First-principles data

When orthorhombic Fe$_{5}$Co$_{3}$ (space group Pmmm) is calculated with DFT (r2SCAN), the magnetisation is 2.45 T and the spin polarisation at Fermi level is -6 %. When orthorhombic Rb$_{2}$LiPuI$_{5}$ (space group Cmc2$_{1}$) is calculated with r2SCAN+U, the magnetisation is 0.18 T. When orthorhombic SnNb$_{2}$F$_{11}$ (space group Ibam) is calculated with DFT (r2SCAN), the magnetisation is 0.055 T and the spin polarisation at Fermi level is 100 %. When monoclinic CaFe$_{3}$Al$_{9}$ (space group C2/m) is calculated with DFT (r2SCAN), the magnetisation is 0.30 T and the spin polarisation at Fermi level is -16 %. When orthorhombic CoPd$_{5}$ (space group Cmmm) is calculated with DFT (r2SCAN), the magnetisation is 0.53 T and the spin polarisation at Fermi level is -53 %. We ran r2SCAN+rVV10 on triclinic C$_{12}$H$_{22}$CoO$_{6}$ (space group P$\bar{1}$) and found that its magnetisation is 0.10 T. When FeNi14Zn (space group Amm2) is calculated with DFT (r2SCAN), the magnetisation is 0.85 T and the spin polarisation at Fermi level is -70 %. We ran DFT (r2SCAN) on monoclinic La$_{4}$RuGa (space group C2/c) and found that its magnetisation is 0.069 T and its spin polarisation at Fermi level is 10 %. We ran DFT (r2SCAN) on Ba2Sr2Ca (space group Immm) and found that its magnetisation is 0.00 T and its spin polarisation at Fermi level is -24 %. We ran r2SCAN+U on orthorhombic VO$_{2}$ (space group Pbca) and found that its magnetisation is 0.38 T. We ran r2SCAN+rVV10 on monoclinic TlPuBr$_{4}$ (space group C2/m) and found that its magnetisation is 0.27 T. When triclinic C$_{10}$H$_{12}$N$_{2}$NiO$_{6}$S$_{2}$ (space group P$\bar{1}$) is calculated with r2SCAN+rVV10, the magnetisation is 0.075 T. When Fe2NiGa (inverse Heusler, Hg2CuTi type, F-43m) is measured, the saturation moment per atom is 1.222 μB (SQUID magnetometry). When tetragonal Fe$_{2}$NiGa (space group P4/mmm) is calculated with DFT (r2SCAN), the magnetisation is 1.36 T and the spin polarisation at Fermi level is -47 %. We ran r2SCAN+U on monoclinic FeInCrF$_{6}$ (space group C2) and found that its magnetisation is 0.55 T. We ran r2SCAN+U on orthorhombic Li$_{5}$CrBr$_{2}$Cl$_{6}$ (space group Cmmm) and found that its magnetisation is 0.12 T. When Ni7Au2 (space group P-31m) is calculated with DFT (r2SCAN), the magnetisation is 0.54 T and the spin polarisation at Fermi level is -76 %. When orthorhombic CrCoP$_{2}$ (space group Pmn2$_{1}$) is calculated with DFT (r2SCAN), the magnetisation is 0.52 T and the spin polarisation at Fermi level is -46 %. When tetragonal Hf$_{5}$CoRu$_{4}$ (space group P4/mmm) is calculated with DFT (r2SCAN), the magnetisation is 0.087 T and the spin polarisation at Fermi level is 40 %. We ran DFT (r2SCAN) on tetragonal Fe$_{4}$NiPt$_{5}$ (space group P4/mmm) and found that its magnetisation is 1.31 T and its spin polarisation at Fermi level is -64 %. When rhombohedral Ra$_{3}$Mn$_{2}$IrO$_{9}$ (space group R$\bar{3}$m) is calculated with r2SCAN+U, the magnetisation is 0.27 T and the spin polarisation at Fermi level is 100 %. When tetragonal SrCaBi (space group P4/nmm) is calculated with r2SCAN+rVV10, the magnetisation is 0.11 T and the spin polarisation at Fermi level is 86 %. We ran r2SCAN+U on PbV6O11 (space group C2/m) and found that its magnetisation is 0.60 T and its spin polarisation at Fermi level is 100 %. When orthorhombic FeAl$_{2}$ (space group Cmcm) is calculated with DFT (r2SCAN), the magnetisation is 0.48 T and the spin polarisation at Fermi level is -15 %. We ran DFT (r2SCAN) on Nb4Mn5Al (space group P4/mmm) and found that its magnetisation is 0.47 T and its spin polarisation at Fermi level is 22 %. We ran DFT (r2SCAN) on La5Ni2Sn (space group I4/mcm) and found that its magnetisation is 0.022 T and its spin polarisation at Fermi level is 8 %. We ran DFT (r2SCAN) on La3NpO7 (space group P-1) and found that its magnetisation is 0.13 T. When monoclinic Na$_{3}$Li$_{2}$RuO$_{6}$ (space group C2/m) is calculated with DFT (r2SCAN), the magnetisation is 0.095 T and the spin polarisation at Fermi level is 100 %. We ran DFT (r2SCAN) on orthorhombic Y$_{7}$Pd$_{2}$Te$_{2}$ (space group Imm2) and found that its magnetisation is 0.037 T and its spin polarisation at Fermi level is 13 %. When triclinic C$_{14}$H$_{20}$Co$_{3}$N$_{22}$O$_{10}$ (space group P$\bar{1}$) is calculated with r2SCAN+rVV10, the magnetisation is 0.14 T. We ran DFT (r2SCAN) on monoclinic PbNbF$_{6}$ (space group C2/m) and found that its magnetisation is 0.074 T. When orthorhombic Zn(VO)$_{2}$(PO$_{4}$)$_{2}$ (space group Fdd2) is calculated with r2SCAN+U, the magnetisation is 0.15 T. We ran r2SCAN+rVV10 on orthorhombic VSb (space group Pmma) and found that its magnetisation is 0.028 T and its spin polarisation at Fermi level is 22 %.